DFT results

orthorhombic Al8Co3Cu2 (1 1 0) (space group No. 65) (6.5 Å film) was studied in DFT (LDA) (remark: doubtful: it includes the strain energy of another functional's geometry), where its surface energy equals 1.6 J/m^2. inverse spinel In2MgS4 (space group No. 74) was studied in vdW-DF-cx, where its isotropic shear modulus equals 25.2 GPa, its orientation-averaged Young's modulus equals 67.7 GPa and its isotropic Poisson's ratio equals 0.340. Within hybrid DFT (HSE06), monoclinic Se5SrY4 (space group No. 12) (remark: doubtful: it includes the strain energy of another functional's geometry) is found to have a ΔHf of -2.0 eV per atom. orthorhombic Al3La3Si (0 1 0) (space group No. 44) (4.4 Å film) was studied in DFT (PBEsol), where its vacuum work function equals 3.2 eV. Ca3Zn2As4 (space group C2/m) was studied in r2SCAN+SOC (remark: doubtful: it includes the strain energy of another functional's geometry), where its ΔHf equals -1.0 eV per atom. Within r2SCAN+rVV10 with HSE06 band edges, hexagonal InGaO3(10-10)/trigonal AgScSe2(10-10) is found to have a VBO (InGaO3 relative to AgScSe2) of -2.15 eV and a CBO (InGaO3 relative to AgScSe2) of -0.20 eV. Within HSE06+SOC, rhombohedral Li2Si (space group No. 166) is found to have an intrinsic Seebeck coefficient at 300 K of -3 uV/K, an intrinsic Seebeck coefficient at 600 K of -5 uV/K and an intrinsic Seebeck coefficient at 900 K of -7 uV/K. Within DFT (r2SCAN), tetragonal FeInY2 (space group No. 123) is found to have a total magnetic moment per atom of 0.5 Bohr magnetons per atom. tetragonal La6SbSn (space group No. 123) was studied in DFT (r2SCAN), where its ε2^inter(0.5 eV) equals 62, its ε2^inter(0.75 eV) equals 57, its ε2^inter(1 eV) equals 49, its ε2^inter(1.25 eV) equals 30, its ε2^inter(1.5 eV) equals 18 and its ε2^inter(2 eV) equals 16. Within r2SCAN+SOC, rhombohedral Al2O12Se3 (space group No. 148) is found to have a spin splitting ΔEVB of 0.00 meV, a valence-band spin-splitting strength αv of 0.00 eV Å, a spin splitting of the conduction band of 0.00 meV and a conduction-band spin-splitting coefficient α of 0.00 eV Å. Within r2SCAN shifted to the HSE06 gap, hexagonal Ca10O25V6 (space group No. 174) is found to have a threshold energy for direct absorption of 1 per micrometer of 3.81 eV, a calculated onset–gap separation (E_onset − E_gap) of 0.03 eV, a threshold energy for direct absorption of 10 per micrometer of 5.53 eV, an absorption coefficient at 589 nm from direct transitions of 0.00 per μm and a theoretical maximum power conversion efficiency of a 0.5 μm thick solar cell from direct absorption of 0.2 %. Within DFT (r2SCAN), VSi2 (space group F222) is found to have a cell volume per atom of 12 Å^3/atom. Measurements on VSi2 (P6422) find a volume of 12.82 Å³/atom (diffraction). orthorhombic LaO12Y7 (space group No. 24) was studied in r2SCAN shifted to the HSE06 gap, where its threshold energy for direct absorption of 1 per micrometer equals 5.53 eV, its calculated onset–gap separation (E_onset − E_gap) equals 0.21 eV, its threshold energy for direct absorption of 10 per micrometer equals 6.31 eV, its absorption coefficient at 589 nm from direct transitions equals 0.00 per μm and its theoretical maximum power conversion efficiency of a 0.5 μm thick solar cell from direct absorption equals 0.0 %. Within DFT (PBEsol), a neutral Fe-on-Sc antisite in Sc2HfFe9 (space group R-3m) (36-atom cell) is found to have an electronic density of states near the Fermi level (within about 0.4 eV) of 0.997 states/eV per atom, a spin polarisation of the electronic states near the Fermi level of -3.44 %, a net spin magnetization integrated over the cell of 43.34 μ_B and a highest spin moment of any atom of 2.837 μ_B. Within EV93, a Mn substitutional on Mg in tetragonal MgTi2Zr3 (space group No. 123) (1 in 4) is found to have an electronic density of states near the Fermi level (within about 0.4 eV) of 1.222 states/eV per atom, a spin polarisation of the electronic states near the Fermi level of -3.17 %, a net spin magnetization integrated over the cell of 3.817 μ_B and a highest spin moment of any atom of 3.895 μ_B. Within DFT (r2SCAN), orthorhombic Fe2Si3Tb3 (space group No. 63) is found to have a density of 7.35 g cm⁻³, an E_hull (compound itself excluded from the hull) of 44 meV atom⁻¹ and a DOS at the Fermi level of 0.60 per eV per atom. Within r2SCAN+rVV10, monoclinic Bi2PdPtSr (space group No. 11) is found to have a plasma energy of 3.68 eV, a root-mean-square Fermi velocity of 5.41 ×10⁵ m/s, an electrical resistivity times electron MFP of 21.0 ×10⁻¹⁶ Ω m², a smallest intraband plasma frequency of 2.32 eV, an ωp,max of 4.28 eV and a ρ0λ along the best axis of 16.2 ×10⁻¹⁶ Ω m². Within DFT (r2SCAN), monoclinic C2La2Te (space group No. 15) is found to have an ε2^inter(3 eV) of 3.8 and an ε2^inter(5 eV) of 7.0. Within DFT (r2SCAN), tetragonal Ir3Ni (space group No. 123) is found to have a cell volume per atom of 13 Å^3/atom. La4IrAg3 (space group P4/mmm) was studied in DFT (r2SCAN), where its ⟨q_Bader⟩(La) equals 1.34 e, its ⟨q_Bader⟩(Ir) equals -1.75 e and its ⟨q_Bader⟩(Ag) equals -1.20 e. orthorhombic Cu3LaPt2 (0 1 0) (space group No. 65) (LaCu termination above Cu) was studied in DFT (r2SCAN), where its vacuum work function equals 3.3 eV. Within r2SCAN+rVV10, tetragonal MnRbTe2 (space group No. 119) is found to have a logarithmic volume derivative of the magnetic moment of 0.34 and a bulk modulus of elasticity of 24.9 GPa. Within DFT (r2SCAN), monoclinic Ag3La4Ni2 (space group No. 10) is found to have a bandwidth of hyperbolic dispersion of 0.00 eV and an average interband ε₂ between 800 and 2500 nm of 36. monoclinic C16H6F4N2O2 (space group No. 14) (at 4 GPa) was studied in rVV10 (remark: doubtful), where its hole effective mass (harmonic mean over directions) equals 2.893 m0. Within DFT (r2SCAN), an Al substitutional on Ni in L12 FeNi3 (space group No. 221) (1 in 24) is found to have an electronic density of states near the Fermi level (within about 0.4 eV) of 0.640 states/eV per atom, a spin polarisation of the electronic states near the Fermi level of -56.12 % and a highest spin moment of any atom of 3.210 μ_B. orthorhombic CoHfNiZr (space group No. 38) was studied in HISS, where its calculated electronic band gap equals 0.0 eV. orthorhombic Fe2Pd3Pt (space group No. 65) was studied in DFT (r2SCAN), where its second-order elastic constant C11 equals 244 GPa, its second-order elastic constant C12 equals 167 GPa, its second-order elastic constant C13 equals 162 GPa, its second-order elastic constant C22 equals 255 GPa, its second-order elastic constant C23 equals 160 GPa and its second-order elastic constant C33 equals 265 GPa. tetragonal Fe3MnSi8 (space group No. 123) was studied in DFT (r2SCAN), where its bulk modulus equals 191 GPa. FeB4 on Si(110) was studied in DFT (r2SCAN), where its specific interfacial energy equals 1.25 J/m^2. Li4GdOsO6 (space group C2) was studied in DFT (r2SCAN), where its abs(m_spin) on Gd (SOC) equals 6.78 μ_B and its abs(m_spin) on Os (SOC) equals 1.32 μ_B. Within r2SCAN+rVV10, MgZnTe2 (space group Pmc21) is found to have a main component Vzz of the EFG tensor at Mg of -0.21 ×10²¹ V/m², an electric field gradient asymmetry η at the magnesium nucleus of 0.25, a modulus of the magnesium nuclear quadrupole coupling e²Qq/h of 1.01 MHz, a Mg NQR frequency ν_NQR (highest line) of 0.300 MHz, a main component Vzz of the EFG tensor at Zn of -0.41 ×10²¹ V/m² and an electric field gradient asymmetry η at the zinc nucleus of 0.76. Within DFT (r2SCAN), tetragonal CrO4Sc (space group No. 141) (started as I41/amd) is found to have a ΔHf of -2.7 eV per atom.